Simulation summary

Formula, Symmetry, Case, Functional, Remark, Result, experiment
Sc5N4, #166, -, r2SCAN, -, energy above hull (E_hull) 16 meV atom⁻¹; atomization energy per atom 6.31 eV/atom; D(E_F) 0.28 per eV per atom; band-structure Sommerfeld coefficient γ_band 5.94 mJ/(mol K²); ρ 4.01 g/cc, -
Zr6CrAs2, #189, -, PBEsol+DMFT, -, coefficient of the T-linear term in the electronic heat capacity 20.763 mJ/(mol K²), -
POF, P21, -, r2SCAN+rVV10, -, "C_V,m at 50 K 15.3 J/(mol K); C_V,m at 100 K 26.1 J/(mol K); C_V,m at 200 K 41.7 J/(mol K); C_V,m at 298 K 52.5 J/(mol K); C_V,m at 600 K 66.9 J/(mol K); C_V,m at 1000 K 71.7 J/(mol K)", -
Co2AgAl, #156, "ε_[1-100] = -1%, uniaxial", PBEsol+DMFT, -, coefficient of the T-linear term in the electronic heat capacity 59.88 mJ/(mol K²), -
beta-brass (CuZn), -, -, r2SCAN, -, energy above hull (E_hull) 2 meV atom⁻¹; atomization energy per atom 2.79 eV/atom; D(E_F) 0.23 per eV per atom; band-structure Sommerfeld coefficient γ_band 1.10 mJ/(mol K²); ρ 8.61 g/cc, "density 8.32 g/cm³ (zhanghengite, calculated from X-ray cell)"
Sc4Co, #87, -, r2SCAN, -, energy above hull (E_hull) 6 meV atom⁻¹; atomization energy per atom 4.28 eV/atom; D(E_F) 0.58 per eV per atom; band-structure Sommerfeld coefficient γ_band 6.90 mJ/(mol K²); ρ 3.73 g/cc, -
Ba4SrIn6, #187, -, r2SCAN, -, energy above hull (E_hull) 45 meV atom⁻¹; atomization energy per atom 2.76 eV/atom; D(E_F) 0.55 per eV per atom; band-structure Sommerfeld coefficient γ_band 14.3 mJ/(mol K²); ρ 5.55 g/cc, -
RbCdSb, P4/nmm, -, r2SCAN+rVV10, -, energy above hull (E_hull) 0.0 meV atom⁻¹; atomization energy per atom 2.16 eV/atom; D(E_F) 0.07 per eV per atom; band-structure Sommerfeld coefficient γ_band 0.48 mJ/(mol K²); ρ 5.27 g/cc; formation energy with SOC -0.510 eV/atom, -
LiErS2, R-3m, element: Li, "r2SCAN, harmonic", -, "upper-to-lower edge frequency ratio of the lowest phonon band gap (r2SCAN, 1 if no gap) 1; r2SCAN-calculated energy of zero-point motion 35.9 meV atom⁻¹; vibrational entropy S_vib at 298 K (r2SCAN) 121.2 J/(mol K); average vibrational frequency of Li (r2SCAN) 197 cm-1; mean force constant of Li (r2SCAN) 16.9 N/m; single-axis r.m.s. atomic displacement √⟨u²⟩ of Li at T = 0 K (r2SCAN meta-GGA) 0.1148 Å", -
ordered NbGa0.5Al1.5, #166, -, PBEsol+DMFT, -, coefficient of the T-linear term in the electronic heat capacity 4.359 mJ/(mol K²), -
Sc3TiPt4, #139, -, r2SCAN, -, energy above hull (E_hull) 79 meV atom⁻¹; atomization energy per atom 6.11 eV/atom; D(E_F) 0.76 per eV per atom; band-structure Sommerfeld coefficient γ_band 14.40 mJ/(mol K²); ρ 11.58 g/cc; formation energy with SOC -1.150 eV/atom, -
Ge18S82 glass (at.%), -, -, r2SCAN+rVV10, a learned potential made the glass, lattice vibrational entropy at 300 K 3.76 k_B per atom; zero-point energy per atom 43.4 meV atom⁻¹, -
CoPtAs, #216, -, PBEsol+DMFT, -, coefficient of the T-linear term in the electronic heat capacity 11.682 mJ/(mol K²), -
Ti4InN2S, #187, -, PBEsol+DMFT, -, coefficient of the T-linear term in the electronic heat capacity 11.560 mJ/(mol K²), -
Ta2Mn3Al, #65, keeping the V2Mn3Al lattice, PBEsol+DMFT, -, coefficient of the T-linear term in the electronic heat capacity 36.306 mJ/(mol K²), -
Zr2Co2Sn, -, "film with its surfaces parallel to the (100) planes, around 11 Å in thickness, indices relative to the ordered structure's axes, outermost Co exchanged for Fe", PBEsol+DMFT, -, coefficient of the T-linear term in the electronic heat capacity 16.680 mJ/(mol K²), -
ullmannite-type IrSbSe, P213, -, r2SCAN, -, "C_V,m at 50 K 17.7 J/(mol K); C_V,m at 100 K 46.2 J/(mol K); C_V,m at 200 K 65.4 J/(mol K); C_V,m at 298 K 70.5 J/(mol K); C_V,m at 600 K 73.8 J/(mol K); C_V,m at 1000 K 74.4 J/(mol K)", -
Ti5Si3, #140, -, r2SCAN, -, energy above hull (E_hull) 47 meV atom⁻¹; atomization energy per atom 5.43 eV/atom; D(E_F) 0.68 per eV per atom; band-structure Sommerfeld coefficient γ_band 12.88 mJ/(mol K²); ρ 4.37 g/cc, Ti5Si3 (P63/mcm): density 4.32 g/cm³ (pycnometry)
Mg2ZrTaN4, #10, -, r2SCAN, -, energy above hull (E_hull) 68 meV atom⁻¹; atomization energy per atom 5.95 eV/atom; D(E_F) 0.20 per eV per atom; band-structure Sommerfeld coefficient γ_band 3.84 mJ/(mol K²); ρ 7.19 g/cc; formation energy with SOC -1.423 eV/atom, -
MgTiCu4Al2, P4/mmm, -, r2SCAN, -, energy above hull (E_hull) 28 meV atom⁻¹; atomization energy per atom 3.91 eV/atom; D(E_F) 0.26 per eV per atom; band-structure Sommerfeld coefficient γ_band 4.88 mJ/(mol K²); ρ 5.80 g/cc, -
Cu5Si, #65, -, r2SCAN, -, phonon entropy S_ph(50 K) 13.2 J/(mol K); phonon entropy S_ph(100 K) 55.2 J/(mol K); phonon entropy S_ph(200 K) 132.6 J/(mol K); phonon entropy S_ph(298 K) 186.6 J/(mol K); phonon entropy S_ph(600 K) 287.4 J/(mol K); phonon entropy S_ph(1000 K) 363.0 J/(mol K), -
KCu2MnCl6, #15, -, r2SCAN+U+rVV10, -, energy above hull (E_hull) 95 meV atom⁻¹; D(E_F) 0.68 per eV per atom; band-structure Sommerfeld coefficient γ_band 16.1 mJ/(mol K²); ρ 2.90 g/cc, -
Li2O, Fm-3m, -, PET-OMAD-S (machine-learned potential), -, mean linear thermal expansivity at 300 K 20.76 ppm/K; average Grüneisen parameter at 300 K 1.363; C_P(T = 300 K) 53.79 J/(mol K); S_298.15 36.60 J/(mol K), "linear thermal expansion coefficient 33.6 10⁻⁶/K (300 to 1280 K, mean linear coefficient), heat capacity 54.1 J/(mol K) (298 K), standard entropy 37.6 J/(mol K) (cubic, 298.15 K)"
Cr5Mn, Cmmm, -, PBEsol+DMFT, -, coefficient of the T-linear term in the electronic heat capacity 15.618 mJ/(mol K²), -
monoclinic ZrO2, #14, -, r2SCAN, -, phonon entropy S_ph(50 K) 1.8 J/(mol K); phonon entropy S_ph(100 K) 9.6 J/(mol K); phonon entropy S_ph(200 K) 30.9 J/(mol K); phonon entropy S_ph(298 K) 51.0 J/(mol K); phonon entropy S_ph(600 K) 95.7 J/(mol K); phonon entropy S_ph(1000 K) 132.0 J/(mol K), "standard entropy 12.03 cal/(mol K) (α, 298 K)"
Hf4ZnGa3, #25, -, r2SCAN, -, energy above hull (E_hull) 26 meV atom⁻¹; atomization energy per atom 4.93 eV/atom; D(E_F) 0.53 per eV per atom; band-structure Sommerfeld coefficient γ_band 10.00 mJ/(mol K²); ρ 11.13 g/cc; formation energy with SOC -0.496 eV/atom, -
Au2TiSi, #59, -, "PET-MAD, harmonic, at constant volume, on a structure that the potential relaxed and DFT didn't", -, "lattice specific heat C_v at 298 K (harmonic phonons, ML potential) 91.2 J/(mol K)", -
Ti3Te2, I4/mmm, on the lattice of Hf3Te2, PBEsol+DMFT, -, coefficient of the T-linear term in the electronic heat capacity 15.450 mJ/(mol K²), -
Zr6Zn23, #225, -, r2SCAN, -, energy above hull (E_hull) 15 meV atom⁻¹; atomization energy per atom 2.62 eV/atom; D(E_F) 0.47 per eV per atom; band-structure Sommerfeld coefficient γ_band 31.9 mJ/(mol K²); ρ 7.56 g/cc, -
AgAl, #59, -, PET-OMAD-S (machine-learned potential), -, mean linear thermal expansivity at 300 K 15.46 ppm/K; average Grüneisen parameter at 300 K 1.872; C_P(T = 300 K) 48.06 J/(mol K); S_298.15 67.36 J/(mol K), -
Mg3Rh3CuGa2, #189, -, r2SCAN, -, energy above hull (E_hull) 109 meV atom⁻¹; atomization energy per atom 3.91 eV/atom; D(E_F) 0.30 per eV per atom; band-structure Sommerfeld coefficient γ_band 6.30 mJ/(mol K²); ρ 7.43 g/cc, -
Y12Co5Ga, #71, -, r2SCAN, -, energy above hull (E_hull) 8 meV atom⁻¹; atomization energy per atom 4.37 eV/atom; D(E_F) 0.63 per eV per atom; band-structure Sommerfeld coefficient γ_band 26.6 mJ/(mol K²); ρ 5.40 g/cc, -